First-principles data

At the HSE06 hybrid DFT level, Zr4RhIn (P4/mmm, No. 123) shows a lowest Γ-point phonon frequency excluding acoustic modes (imaginary reported as negative) of 72.74 cm^-1.
At the r2SCAN meta-GGA level, La2Cu5Ga3 (Ibam, No. 72) shows an E_f of -0.4 eV atom⁻¹.
According to HSE06 hybrid DFT, EuUO4 (R-3m) has a theoretical energy gap of 0.7 eV.
At the r2SCAN meta-GGA level, Li3Mn4N4 (I-42m, No. 121) shows a net spin moment of 0.1 Bohr magnetons per atom.
According to r2SCAN meta-GGA, Sc2GaAlTe6 (Cm, No. 8) has a net spin moment of 0.0 Bohr magnetons per atom.
According to r2SCAN+U, Cs3PuBr6 (P2_1/c, No. 14) has a Pu–Br nearest-neighbor distance of 2.87 Å and a Cs–Br nearest-neighbor distance of 3.53 Å.
According to HSE06 hybrid DFT, Be6S5O (P31m) has a theoretical energy gap of 4.4 eV.
According to r2SCAN+U, tetragonal SrMoO4 has a mass density of 4.68 g/cm³ and a decomposition energy (negative if stable) of -251 meV/atom. As measured, SrMoO4 (I41/a) has a density of 4.701 g/cm³ (tetragonal, 298 K).
At the HSE06 hybrid DFT level, HfFeIrIn (F-43m, No. 216) (ε_biax = -1.2% in the (110) plane) (remark: doubtful) shows a theoretical energy gap of 0.7 eV.
According to r2SCAN meta-GGA, TiWNiAl5 (P2, No. 3) (uniaxial [010] strain of +3%) has a largest Ni–ligand distance in the first coordination shell of 2.889 Å and a ⟨ε⊥⟩ of -0.494 %.
According to r2SCAN with HSE06 band edges, the C(N) defect in Ba2Si5N8 (Pmn2_1, No. 31) (site at 0 0.58 0.1, multiplicity 2, Wyckoff letter a) (remark: further charges may be stable) has a PL FWHM (300 K, electron capture, initial charge 0) of 0.65 eV.
According to r2SCAN meta-GGA, Mg4Pt3Au (R-3m, No. 166) has a D(EF) of 0.32 per eV per atom.
At the r2SCAN+rVV10 level, Ce(001)/KMgF3(110) (cubic perovskite type) (remark: this method failed a lab check: a work of adhesion's change between two substrates) shows an ideal work of separation (W_sep) of 0.870 J/m^2, an adhesion work (no more than twice the surface energy of the metal) of 0.866 J/m^2 and a wetting angle θ of 114 degrees.
At the r2SCAN meta-GGA level, SrAg5In (I-4m2, No. 119) shows a ρλ along the worst axis of 18.6 ×10⁻¹⁶ Ω m².
According to r2SCAN+rVV10, C16H16I2O14Zn2 (C2, No. 5) has a b-axis hole mass mh,b of 4.3 m0, a m*h (8° off [10−1]) of 6.9 m0 and a m*h (5° off [101]) of 15 m0.
At the r2SCAN meta-GGA level, Ca2ZnMoN4 (Pmn2_1, No. 31) shows an average Bader volume of Ca of 13.2 Å³, an average Bader volume of Zn of 12.3 Å³, an average Bader volume of Mo of 12.1 Å³ and an average Bader volume of N of 17.3 Å³.
According to r2SCAN+U, KCaUCl6 (P-31c, No. 163) has a cell volume per atom of 33 Å^3/atom.
According to r2SCAN meta-GGA, Pt2PdGe (Fmmm) has a plasma frequency ωp of 1.98 eV, a root mean square (RMS) electron velocity on the Fermi surface of 4.20 ×10⁵ m/s, a product of electrical resistivity ρ and carrier mean free path λ of 55.2 ×10⁻¹⁶ Ω m², a ħω_p,min of 1.94 eV, an ωp,max of 2.06 eV and a figure of merit ρλ along the optimal transport axis of 49.6 ×10⁻¹⁶ Ω m².
At the HSE06 hybrid DFT level, LaBS3 (C2/m, No. 12) shows a theoretical Eg (direct) of 2.881 eV. Experimentally, LaBS3 (Pna21) has a band gap of 2.9 eV (powder, diffuse reflectance).
At the r2SCAN meta-GGA level, Ir4Al8B (I4_1/acd, No. 142) shows an average Bader volume of Ir of 33.7 Å³, an average Bader volume of Al of 6.0 Å³ and an average Bader volume of B of 7.8 Å³.
At the r2SCAN meta-GGA level, VCrInC (P-3m1) shows a Fermi-level DOS projected onto V 3d orbitals (per eV per V atom) of 0.80, a Fermi-level DOS projected onto Cr 3d orbitals (per eV per Cr atom) of 0.18, a Fermi-level DOS projected onto In 5s orbitals (per eV per In atom) of 0.007, a Fermi-level DOS projected onto In 5p orbitals (per eV per In atom) of 0.10 and a Fermi-level DOS projected onto C 2p orbitals (per eV per C atom) of 0.015.
At the r2SCAN+D3(BJ) level, Ga2AsSb (P3m1, No. 156) (+2.4% strain along the [11-20] axis, no transverse cell relaxation) shows a strain-induced change in total energy of 4.908 meV/atom and a tension-positive uniaxial stress of 2.564 GPa.
At the r2SCAN meta-GGA level, Pd5Cu4 (I4/mmm, No. 139) shows a cell volume per atom of 14 Å^3/atom.
At the r2SCAN meta-GGA level, Fe2CoGe (F-43m) shows a local magnetic moment on Co of 1.34 μB and a local magnetic moment on Ge of -0.05 μB.
According to r2SCAN meta-GGA, U4CoGa12 (Im-3m) has an average Bader volume of U of 21.3 Å³, an average Bader volume of Co of 14.4 Å³ and an average Bader volume of Ga of 17.8 Å³.
At the r2SCAN meta-GGA level, Y4Ag3Sn (I4/mmm, No. 139) shows an optical dielectric constant (real part, 633 nm) of -1.1 and an imaginary permittivity ε″ at 633 nm of 14.
At the r2SCAN + spin-orbit coupling level, conduction electrons in HfZrTiNi2Pd2As4 (Pm, No. 6) (remark: The undoped crystal's own electrons and holes change the coefficient by 10 μV/K or more up to 10²⁰ per cm³ at 300 K, up to 10²¹ at 600 K and up to 10²¹ at 900 K, and the second set's often at heavier doping and lower temperature too. Those values hang on the overlap, and on giving electrons and holes the same relaxation time. r2SCAN can close a real gap. HSE06 gives these bands no gap) shows a thermopower at 600 K for a doping level of 1e+18 cm⁻³ of -4 μV K⁻¹, a thermopower at 600 K for a doping level of 1e+19 cm⁻³ of -5 μV K⁻¹, a thermopower at 600 K for a doping level of 1e+20 cm⁻³ of -14 μV K⁻¹ and a thermopower at 600 K for a doping level of 1e+21 cm⁻³ of -72 μV K⁻¹.
According to r2SCAN+rVV10, Bi2MnS4 (Fd-3m, No. 227) has a ηQ(S) of 0.00, a S quadrupolar coupling magnitude of 4.91 MHz and a highest S NQR frequency of 2.46 MHz.
According to r2SCAN with HSE06 band edges, the Ni(Mg) defect in MgCdO2 (R3m, No. 160) (remark: further charges may be stable) has a (+/0) CTL above the VBM of 1.28 eV.
According to r2SCAN meta-GGA, Ba4PdZn (C2/c, No. 15) has a Fermi-level DOS projected onto Ba 5d orbitals (per eV per Ba atom) of 0.81, a Fermi-level DOS projected onto Pd 4d orbitals (per eV per Pd atom) of 0.054 and a Fermi-level DOS projected onto Zn 3d orbitals (per eV per Zn atom) of 0.004.
At the rVV10 level, GeSe2 (I-42d, No. 122) (remark: doubtful: it relaxed to a cell whose proportions differ from the given one's by over 8%) shows a cell volume per atom of 28 Å^3/atom.
At the r2SCAN shifted to the HSE06 gap level, BiPaMoO6 (P-31c, No. 163) shows an ordinary refractive index at 589 nm of 2.19 and an index of refraction for c-polarized light (589 nm) of 2.61.